Calculated properties

| compound | space group | method | cell volume per atom [Å^3/atom] | measured |
|---|---|---|---|---|
| scheelite-type NaSmW$_{2}$O$_{8}$ | I$\bar{4}$, No. 82 | DFT (r2SCAN) | 13.1 | - |
| Sn$_{2}$PtS$_{4}$Se$_{2}$ | C2/m, No. 12 | rVV10 | 23.4 | - |
| K$_{2}$N$_{2}$Cl | C2/m, No. 12 | DFT (r2SCAN) | 23.5 | - |
| AuGaTiS$_{4}$ | C2/m, No. 12 | r2SCAN+rVV10 | 21.4 | - |
| yttrium indium oxide | P6$_{3}$cm, No. 185 | DFT (PBEsol) | 13.9 | volume 13.86 Å³/atom (diffraction) |
| Y$_{5}$SbS$_{4}$ | Immm, No. 71 | DFT (r2SCAN) | 22.9 | - |
| AuAgBi$_{4}$ | P4/mmm, No. 123 | DFT (r2SCAN) | 29.0 | - |
| Ca$_{2}$CuN$_{2}$ | C2/m, No. 12 | DFT (PBEsol) | 15.2 | - |